{"compound": "C9H6FNO3S", "space_group": "No. 2", "method": "HSE06", "calculated E_g^dir [eV]": 4.00, "calculated band gap with SOC [eV]": 4.00}
{"compound": "PtCoLa2O6", "space_group": "No. 148", "method": "HSE06", "calculated E_g^dir [eV]": 3.50, "calculated band gap with SOC [eV]": 3.30}
{"compound": "TiRb2Cl2F4", "space_group": "No. 12", "method": "HSE06", "calculated E_g^dir [eV]": 4.95, "calculated band gap with SOC [eV]": 4.90}
{"compound": "CsRbTiTe3", "space_group": "C2/m", "method": "HSE06", "calculated E_g^dir [eV]": 1.44, "calculated band gap with SOC [eV]": 1.41, "calculated E_g^dir (with SOC) [eV]": 1.41}
{"compound": "NdCaNaF6", "space_group": "No. 143", "method": "HSE06", "remark": "4f levels left out", "calculated E_g^dir [eV]": 9.80, "calculated band gap with SOC [eV]": 9.77}
{"compound": "Nb2Hf4KN9", "space_group": "No. 5", "method": "r²SCAN", "calculated E_g^dir [eV]": 2.78}
{"compound": "PtO7N2", "space_group": "No. 14", "method": "HSE06+D3", "calculated E_g^dir [eV]": 3.23, "ρ [g/cc]": 4.49}
{"compound": "Sr2ScTaO6", "space_group": "P21/c", "method": "HSE06", "calculated E_g^dir [eV]": 5.15, "calculated band gap with SOC [eV]": 5.06, "calculated E_g^dir (with SOC) [eV]": 5.10}
{"compound": "Na4ZnTeO6", "space_group": "C2", "method": "HSE06", "calculated E_g^dir [eV]": 4.11, "calculated band gap with SOC [eV]": 4.05, "calculated E_g^dir (with SOC) [eV]": 4.11}
{"compound": "C12H12Cu2O4S4", "space_group": "No. 14", "method": "r²SCAN+rVV10", "calculated E_g^dir [eV]": 1.75}
{"compound": "AlN", "space_group": "F-43m", "method": "r²SCAN", "calculated E_g^dir [eV]": 4.89, "measured": "AlN (F-43m): smallest direct gap 5.93 eV (film, spectroscopic ellipsometry)"}
{"compound": "LiHfPtGa", "space_group": "F-43m", "method": "HSE06", "calculated E_g^dir [eV]": 2.57, "calculated band gap with SOC [eV]": 1.79, "ρ [g/cc]": 12.12, "energy relative to competing phases [meV/atom]": -96}
{"compound": "SrBa3Si2O8", "space_group": "No. 164", "method": "HSE06", "calculated E_g^dir [eV]": 6.17, "calculated band gap with SOC [eV]": 6.15}
{"compound": "YCa2SbO6", "space_group": "No. 14", "method": "r²SCAN", "calculated E_g^dir [eV]": 5.01}
{"compound": "CrTmO3", "space_group": "No. 62", "method": "HSE06", "remark": "4f levels left out", "calculated E_g^dir [eV]": 4.52, "measured": "optical gap 3.29 eV (from a Tauc plot for a direct gap, at an unstated temperature, by diffuse reflectance, on a powder)"}
{"compound": "Ba2ZnWO6", "space_group": "Fm-3m", "system": "on the r2SCAN structure", "method": "PBE0", "calculated E_g^dir [eV]": 5.33}
{"compound": "Pm2P3N7", "space_group": "C2/c", "method": "r²SCAN", "remark": "4f levels left out", "calculated E_g^dir [eV]": 3.16}
{"compound": "matlockite-type CaClF", "method": "HSE06", "calculated E_g^dir [eV]": 7.29, "calculated band gap with SOC [eV]": 7.27}
{"compound": "Zr3Sr5F22", "space_group": "No. 18", "method": "HSE06", "calculated E_g^dir [eV]": 7.83, "calculated band gap with SOC [eV]": 7.83}
{"compound": "VTl2RbSe4", "space_group": "No. 121", "method": "HSE06", "calculated E_g^dir [eV]": 2.26, "calculated band gap with SOC [eV]": 2.22, "calculated E_g^dir (with SOC) [eV]": 2.22}
{"compound": "AuAgNa2O4", "space_group": "No. 10", "method": "HSE06", "calculated E_g^dir [eV]": 2.70}
{"compound": "HfAg2SrF8", "space_group": "No. 47", "method": "HSE06", "calculated E_g^dir [eV]": 4.51, "calculated band gap with SOC [eV]": 4.38, "calculated E_g^dir (with SOC) [eV]": 4.43}
{"compound": "KRbSiO3", "space_group": "No. 12", "method": "HSE06", "calculated E_g^dir [eV]": 5.87}
{"compound": "OsNaF6", "space_group": "No. 225", "method": "HSE06", "calculated E_g^dir [eV]": 3.76}